Calculated properties

| compound | symmetry | case | theory | remark | result | observed |
|---|---|---|---|---|---|---|
| VSe | P63/mmc | (10-10) surface, ending in Se over 2 V, from the bulk band edges | HSE06 hybrid DFT | - | surface electron affinity χ 3.30 eV | - |
| NiSb2F8 | C2/c | (001) surface, ending in F over F, from the bulk band edges | HSE06 hybrid DFT | - | surface electron affinity χ 2.87 eV | - |
| InV2O6 | P-1 | (110) face, terminated by 2 O over 2 O and V2O, from the bulk band edges | HSE06 hybrid DFT | - | surface electron affinity χ 4.66 eV | - |
| Ag(AsF6)F | Pnma | (001) face, terminated by 2 F over F, As (out of AsF2), F, 2 F (out of AsF2) and F, from the bulk band edges | HSE06 hybrid DFT | The electron affinity lies outside the usual range, so it may be wrong | surface electron affinity χ 9.12 eV | - |
| C12H8Cl2CoN4S2 | P-1 | (100) surface, ending in half a plane of H over CH (out of C2HS), Cl, half a plane of C, CS, H, C, N, HN, C, C, Co, C, C, HN, N, C, H, H, CS, Cl, 2 C, Cl, H, C, C2HS, 2 C, N, 2 H and CHN, from the bulk band edges | r2SCAN+rVV10 | - | surface electron affinity χ 3.96 eV | - |
| β-ruthenium tetraphosphide | - | (22-1) face, terminated by 2 P over Ru3P8, from the bulk band edges | HSE06 hybrid DFT | - | surface electron affinity χ 3.73 eV | - |
| SnSe | I4/m | (110) surface, 12.1 Å film | HSE06 hybrid DFT | - | surface electron affinity χ 3.74 eV | SnSe (orthorhombic (GeS-type, Pnma)): surface electron affinity = 4.03 eV ((100) face, photoemission plus optical absorption) |
| Ca2YGaTe5 | Cmc21 | (010) face, terminated by Te over Te, from the bulk band edges | HSE06 hybrid DFT | - | surface electron affinity χ 4.63 eV | - |
| AcFBrI | - | chlorine substitutional on fluorine (Cl_F) in a sheet, 1 out of 9 | r2SCAN meta-GGA | - | electron affinity χ 2.86 eV | - |
| BaCu3InS4 | Ama2 | (100) surface, ending in half a plane of Ba over S, from the bulk band edges | r2SCAN meta-GGA | - | surface electron affinity χ 2.11 eV | - |
| BaBF5 | Pmn21 | (100) face, 5.0 Å thin film | DFT (PBEsol) | - | surface electron affinity χ 1.74 eV | - |
| CsAgS3 | C2/c | (010) face, 12.9 Å thin film | HSE06 hybrid DFT | - | surface electron affinity χ 2.96 eV | - |
| Sr2SbBr | - | (001) film, about 10 Å thick ({100} on the underlying cubic axes), with Bi for the outermost Sb | r2SCAN meta-GGA | - | electron affinity χ 2.67 eV | - |
| tungsten dinitride | Fd-3m | (111) face, terminated by half a plane of N over W, from the bulk band edges | r2SCAN meta-GGA | - | surface electron affinity χ 5.19 eV | - |
| BaIrPtO6 | P312 | (11-20) face, 7.9 Å thin film | r2SCAN meta-GGA | - | surface electron affinity χ 5.34 eV | - |
| RbNaS | P4/nmm | (101) face, terminated by Rb over Na, from the bulk band edges | HSE06 hybrid DFT | - | surface electron affinity χ 0.03 eV | - |